DFT results

## MgSn(CO3)2 (space group R-3)
HSE06 results
calculated band-gap energy: 4.9 eV

## Zn2TiWO6 (space group R3, No. 146)
HSE06 results
calculated band-gap energy: 0.9 eV

## TiCoPtAl (space group Pmma, No. 51), ε_[010] = +1.5%, uniaxial
r²SCAN-L results
calculated band-gap energy: 0.0 eV

## PbWO4-III (space group P21/c)
r2SCAN results
calculated band-gap energy: 3.4 eV
experiment: PbWO4 (I41/a): optical gap = 4.2 eV (room-temperature reflectance maximum)

## Y2S3 (space group R-3m)
HSE06 results
calculated band-gap energy: 3.1 eV
experiment: Y2S3 (monoclinic, P21/m): band gap = 2.58 eV

## Na3Tl3CrBr8 (space group C2/m)
r²SCAN+U+rVV10 results
calculated band-gap energy: 1.3 eV

## Pb8MnFe2F24 (space group P2_1/c, No. 14)
HSE06 results
calculated band-gap energy: 2.8 eV

## CuNi3S8 (space group R-3)
r2SCAN results
calculated band-gap energy: 0.0 eV